DFT results

crystal & space group & system & functional & remark & result & observed \\
\hline
LiGaSSe & R3m & - & HISS & - & calculated bandgap energy 0.5 eV & - \\
Ba2ZrS4 & I4/mmm & - & HSE06+SOC & - & intrinsic Seebeck coefficient at 900 K -547 μV/K & - \\
Hf₂Ti₃NbN₆ & P3̄m1, No. 164 & - & PET-MAD-S 1.6 (machine-learned potential) & - & E_form -1.8 eV/atom & - \\
Ti₄N & Cmmm, No. 65 & - & r2SCAN meta-GGA & - & Ti 3d projected DOS at the Fermi level (states/eV per Ti atom) 0.58; N 2p projected DOS at the Fermi level (states/eV per N atom) 0.056 & - \\
BaMg₅Si₃ & Cmcm, No. 63 & - & r2SCAN+SOC & The undoped crystal's own electrons and holes change the coefficient by 10 μV/K or more up to 10¹⁹ per cm³ at 300 K, up to 10²⁰ at 600 K and up to 10²⁰ at 900 K, and the second set's often at heavier doping and lower temperature too. Those values, of which some even have their sign reversed, hang on the overlap, and on giving electrons and holes the same relaxation time. r2SCAN can close a real gap. HSE06 gives these bands a gap of 0.07 eV & Seebeck coefficient Sa of the undoped material at 300 K -142 μV/K; Seebeck coefficient Sa of the undoped material at 600 K -119 μV/K; Seebeck coefficient Sa of the undoped material at 900 K -104 μV/K; Seebeck coefficient along b at zero doping and T = 300 K 107 μV/K; Seebeck coefficient along b at zero doping and T = 600 K 94 μV/K; Seebeck coefficient along b at zero doping and T = 900 K 82 μV/K & - \\
K₂PuO₄(O₂) & C2/m, No. 12 & - & HSE06 hybrid DFT & - & calculated direct band gap 2.56 eV & - \\
Sc4In2O9 & P-3c1 & Mg on Sc's site, site 4d at 1/3 2/3 0.31 & r2SCAN with HSE06 band edges & further charges may be stable & (0/-) defect level above the top of the valence band 0.94 eV; (0/-) defect level below the bottom of the conduction band 4.49 eV & - \\
Y3Sc4Pd4 & Immm & - & r2SCAN meta-GGA & - & hyperbolic window width 0.00 eV; mean ε2 over 800–2500 nm (interband only, no Drude term) 31 & - \\
Pr₃Pd₇As₄ & C2/m, No. 12 & - & r2SCAN meta-GGA & - & shear modulus G 42 GPa; Young's modulus E 114 GPa & - \\
AgBi₂GeTe₄ & P2/m, No. 10 & - & r2SCAN+rVV10 & - & Ag 4d projected DOS at the Fermi level (states/eV per Ag atom) 0.016; Bi 6s projected DOS at the Fermi level (states/eV per Bi atom) 0.008; Bi 6p projected DOS at the Fermi level (states/eV per Bi atom) 0.99; Ge 4s projected DOS at the Fermi level (states/eV per Ge atom) 0.023; Ge 4p projected DOS at the Fermi level (states/eV per Ge atom) 1.04; Te 5s projected DOS at the Fermi level (states/eV per Te atom) 0.061 & - \\
MgMn2SeTe2 & Immm & - & r2SCAN meta-GGA & not the ground state & V/N 24 Å^3/atom & - \\
RuIn3 & P42/mnm & -0.8% uniaxial strain along [100] & DFT (PBEsol) & - & E_strained − E_unstrained 0.564 meV atom⁻¹; uniaxial stress (+ tensile, − compressive) -0.975 GPa & - \\
Sr2Be2O3Te & P-6 & - & HSE06 hybrid DFT & - & calculated direct band gap 3.54 eV; ρ 4.00 g/cm³ & - \\
InGeS₃ & C2/m, No. 12 & - & r2SCAN+rVV10 & - & Ge NQCC (absolute value) 8.71 MHz; Ge NQR frequency ν_NQR (highest line) 1.44 MHz & - \\
Cs₂Zn₃S₄(010) surface & Ibam, No. 72 & - & r2SCAN meta-GGA & - & surface energy per unit area 0.3 J/m² & - \\
AgCu₂PS₄ & I4̄2m, No. 121 & - & r2SCAN meta-GGA & - & square root of the per-axis mean-square displacement (MSD) of Ag at 0 K 0.053 Å; square root of the per-axis mean-square displacement (MSD) of Cu at 0 K 0.055 Å; square root of the per-axis mean-square displacement (MSD) of P at 0 K 0.046 Å; square root of the per-axis mean-square displacement (MSD) of S at 0 K 0.051 Å & - \\
orthorhombic BaSi2 & Pnma & - & HSE06+SOC & - & Seebeck coefficient Sa of the undoped material at 600 K 610 μV/K; Seebeck coefficient Sa of the undoped material at 900 K 396 μV/K; Seebeck coefficient along b at zero doping and T = 600 K -386 μV/K; Seebeck coefficient along b at zero doping and T = 900 K -463 μV/K; thermopower S (undoped, c direction, 600 K) -239 μV/K; thermopower S (undoped, c direction, 900 K) -290 μV/K & - \\
scheelite-type strontium molybdate(VI) & I4₁/a, No. 88 & (001)-plane biaxial strain: +1.5%, cell clamped out of plane & DFT (PBEsol) & - & lowest optical phonon frequency at Γ (imaginary shown as negative) 93.95 1/cm; relative permittivity εr (electronic contribution, averaged over directions) 3.667; directionally averaged long-wavelength refractive index 1.915; optical birefringence (extraordinary minus ordinary) 0.003 & unstrained SrMoO4 (I41/a): refractive index = 1.91 (at 589 nm) \\
cubic lanthanum sesquioxide & Ia3̄, No. 206 & - & r2SCAN meta-GGA & - & V/N 18 Å^3/atom & volume = 18.62 Å³/atom (diffraction) \\
Sc₂Ti₂SbAs & I4mm, No. 107 & Sb-121 Mossbauer data & r2SCAN meta-GGA & - & Sb Mössbauer isomer shift with respect to InSb 2.13 mm/s; e²qQ for Sb -2.00 mm/s; Vzz(Sb) 4.56 ×10²¹ V/m²; antimony electric field gradient (EFG) asymmetry parameter 0.12 & - \\
Ti2IrGa & Cmmm & - & r2SCAN meta-GGA & - & bulk elastic modulus 180 GPa & - \\
Sr3CaGa2 & Immm & - & r2SCAN meta-GGA & - & Ca–Ga nearest-neighbor distance 3.13 Å; Sr–Ga nearest-neighbor distance 3.16 Å & - \\
Mg₄PtAu₃ & P4/mmm, No. 123 & - & r2SCAN meta-GGA & metallic, and in good metals electrons carry most of the heat & K/G 3.23; longitudinal elastic wave velocity (vl) 3.63 km/s; transverse sound velocity 1.70 km/s; average speed of sound 1.91 km/s; θD 221 K; minimum lattice thermal conductivity 0.59 W/m·K & - \\
Ag₂CdSiTeSe₃ & Cm, No. 8 & V_Si & r2SCAN+rVV10 with HSE06 band edges & - & zero-phonon transition energy for electron capture by the q = +2 defect 0.78 eV; Franck-Condon shift dFC for capture of an electron by a center of charge +2 0.49 eV; ⟨ħω⟩ (e⁻ capture, initial q = +2) 16 meV; lower bound on the Huang–Rhys factor S for electron capture in charge state +2 31.0; classical barrier for nonradiative electron capture in the +2 charge state 0.04 eV & - \\
ordered Sn₀.₅Si₀.₅O₂ & I4̄, No. 82 & 2.5 GPa & DFT (PBEsol) & - & V/N 16 Å^3/atom & - \\
MgAuPd2 & P4/mmm & - & r2SCAN meta-GGA & - & ρ 11.40 g/cm³; ⟨dNN⟩ 2.793 Å; unit-cell edge length a 4.059 Å; average distance from the Au site to its 12 nearest neighbors 2.819 Å & - \\
Hf₅Ga₂Bi & I4/mcm, No. 140 & - & r2SCAN meta-GGA & - & ε2 at 3 eV excluding the intraband (Drude) term 13; ε2 at 5 eV excluding the intraband (Drude) term 11 & - \\
TiAlCu3 & R-3m & R-3m order with 37% unlike pairs & r2SCAN meta-GGA & - & V/N 13 Å^3/atom & - \\
Rb₃K₂AgF₆ & C2/m, No. 12 & - & r2SCAN meta-GGA & - & Ag–F nearest-neighbor distance 2.55 Å; K–F nearest-neighbor distance 2.65 Å; Rb–F nearest-neighbor distance 2.74 Å & - \\
MgS & F-43m & Mn on Mg's site, in the growth that favours it most & r2SCAN with HSE06 band edges & - & energy of formation for net charge -1 with the electron chemical potential at the VBM 5.04 eV & - \\
Ho₂Si₄CN₆ & P2₁/c, No. 14 & P_C & r2SCAN with HSE06 band edges & further charges may be stable; 4f levels left out & (+/0) defect level above the top of the valence band 3.80 eV; (+/0) defect level below the bottom of the conduction band 0.62 eV & - \\
PdAuO2 & C2/m & - & r2SCAN meta-GGA & - & total DOS at the Fermi energy calculated with SOC 0.13 per eV per atom & - \\